MgCu2SiS4 (Pmn2_1), ε_biax = -0.5% in the (001) plane by SevenNet-l3i5 (machine-learned potential) => energy relative to the unstrained cell 0.368 meV/atom, mean in-plane stress, positive in tension -0.622 GPa
CaNi5In (R-3m) by r²SCAN => states at the Fermi level per eV per atom of its element (Ca 3d) 0.15, states at the Fermi level per eV per atom of its element (Ni 3d) 0.69, states at the Fermi level per eV per atom of its element (In 5s) 0.068, states at the Fermi level per eV per atom of its element (In 5p) 0.28
copper(III) oxide (Cu2O3) (Fdd2) by r2SCAN+SOC (remark: The undoped crystal's own electrons and holes change the coefficient by 10 μV/K or more up to 10¹⁸ per cm³ at 300 K, up to 10²⁰ at 600 K and up to 10²¹ at 900 K, and the second set's often at heavier doping and lower temperature too. Those values, of which some even have their sign reversed, hang on the gap, and on giving electrons and holes the same relaxation time. r2SCAN usually makes a gap too narrow. HSE06 gives these bands a gap of 1.52 eV; The holes are so heavy that they may hop rather than move in bands, which the calculation assumes) => undoped Seebeck coefficient (300 K) -547 μV/K, undoped Seebeck coefficient (600 K) -316 μV/K, undoped Seebeck coefficient (900 K) -237 μV/K
Th2N2Te (I4/mmm), (103) facet by r2SCAN+rVV10 => surface energy 1.07 J/m²
Sr2GaSbSe5 (Cmc21), at 300 K by r2SCAN+rVV10 => frequency below which heat is carried (50%) 35 cm-1, frequency below which heat is carried (90%) 107 cm-1
Pt2InSe3 (P-3m1) by HSE06 with spin-orbit coupling, spins along c => inversion energy by HSE06 (negative if inverted) 0.17 eV, band gap by HSE06 with spin-orbit coupling 0.00 eV
Y3Fe5O12 (Ia-3d) by r2SCAN+U => gap slope with pressure -7.0 meV/GPa, calculated gap slope with log volume 1.15 eV, calculated least direct gap slope with log volume 1.89 eV, log moment slope with log volume 0.10, hydrostatic bulk modulus 165 GPa [experiment: bulk modulus 161.5 GPa (garnet, single crystal, 296 K, from single-crystal stiffnesses)]
Cs2PbCl6 (Fm-3m), electrons by HSE06+SOC => Seebeck coefficient at 600 K (doping 1e+18 per cm³) -490 μV/K, Seebeck coefficient at 600 K (doping 1e+19 per cm³) -295 μV/K, Seebeck coefficient at 600 K (doping 1e+20 per cm³) -123 μV/K
ordered Mg0.2Hg0.8Te (R3m) by HISS => calculated band gap 0.62 eV
AcSbO3 (R3c) by r²SCAN => volume 17.9 Å³ per atom
YZrRh2 (P4/mmm) by r²SCAN => bulk modulus 137 GPa
MgInZr8Ag2 (I4/mmm), constrained to the MgInZr8Cu2 lattice by GGA-PBEsol => lowest optical phonon at the zone centre (negative if imaginary) 73.83 cm⁻¹
zinc indium telluride (ZnIn2Te4) (I-42m) by r2SCAN shifted to the HSE06 gap+SOC => refractive index at long wavelengths 2.95, electronic permittivity 8.69, refractive index at 589 nm 3.43, birefringence at long wavelengths 0.057, birefringence at 589 nm 0.185, onset of direct absorption at 1 per μm 1.34 eV
C3H9N9O (P2_1) by HSE => calculated least direct gap 4.98 eV, calculated band gap with spin-orbit coupling 4.94 eV
Ba2PtSi (R3m) by r2SCAN+rVV10 => width of hyperbolic range 0.00 eV, mean interband ε2 from 800 to 2500 nm 25
GdYbAgS3 (C2/m) by HSE => calculated band gap 0.76 eV
BaPt2Au3 (P6/mmm), (21-31) surface by r²SCAN => work function 4.21 eV
LiZrNiIn (P4/nmm) by PBEsol+DMFT => largest lasting moment of a d shell in the paramagnet 0.057 μB, largest instantaneous moment of a d shell 1.055 μB, mass enhancement of the quasiparticles 1.112
MgAl2O4 spinel (Fd-3m) by PET-OMat (a learned potential that was trained on PBE), at its own relaxed structure and not DFT's => energy of formation -2.97 eV per atom [experiment: formation enthalpy -2315 kJ/mol (cubic)]
TiFeRhIn (F-43m) by r²SCAN => energy of formation -0.38 eV per atom
La2AgIn3 (P3m1), at 1.5 GPa by r²SCAN => lowest optical phonon at the zone centre (negative if imaginary) 75.99 cm⁻¹
MgIn2As2, (10-10) thin film, film thickness ~10 Å, plane indexed on the ordered lattice, Al replacing the outermost In atoms by HSE (remark: doubtful) => density of states within about 0.2 eV of the Fermi level 0.492 states/eV per atom
Sr3EuRhO6 (R-3c), temperature: 600 K by r²SCAN => lattice thermal conductivity 2.3 W/(m K), isotopically pure lattice thermal conductivity 2.3 W/(m K), lattice thermal conductivity in 100 nm grains 2.0 W/(m K), lattice thermal diffusivity 0.85 mm²/s, isochoric heat capacity 2.74 MJ/(m³ K), heat capacity weighted anharmonic linewidth percent of frequency 4.3
HfZr2PbO8 (I-42m) by AK13 (remark: doubtful) => hole mass (harmonic mean over directions) 2.272 m_e
Cs3Zr7BCl20 (R-3c) by r2SCAN+rVV10 shifted to the HSE06 gap => refractive index at long wavelengths 2.23, electronic permittivity 4.96, refractive index at 589 nm 2.38, birefringence at long wavelengths 0.017, birefringence at 589 nm 0.025, onset of direct absorption at 1 per μm 1.94 eV
claudetite II (arsenic trioxide) (P2_1/c) by r2SCAN+rVV10 => bulk modulus 21 GPa [experiment: bulk modulus 15.4 GPa (fitted together with its high-pressure forms, by compression)]
La4IrPtAg2 (P2/m) by r²SCAN => permittivity at 633 nm (ε1) -11, permittivity at 633 nm (ε2) 11
rhombohedral lanthanum aluminate (R-3c), oxygen–aluminum divacancy (Vac_{O}–Vac_{Al}) by HSE (remark: a level of v_Al–v_O may be missing) => net spin moment (charge -1) 0 μB, net spin moment (charge -2) 1 μB, net spin moment (charge -3) 0 μB
Rb2UBrCl6 (P1) by r2SCAN+U shifted to the HSE06 gap => refractive index at long wavelengths 1.69, electronic permittivity 2.86, refractive index at 589 nm 1.54, birefringence at long wavelengths 0.088, birefringence at 589 nm 0.201, onset of direct absorption at 1 per μm 1.70 eV
kagome FeSn (P6/mmm) by r²SCAN => site moments (Fe) 2.60 μB [experiment: ordered moment 1.85 μB (hexagonal kagome (CoSn type), for Fe, 100 K)]
RbNaTcBr6 (P-31c) by r2SCAN+rVV10 => distance to the next valence band of its spin 0.00 eV
CuScS2 (P2/m) by r²SCAN => distance to the next valence band 0.01 eV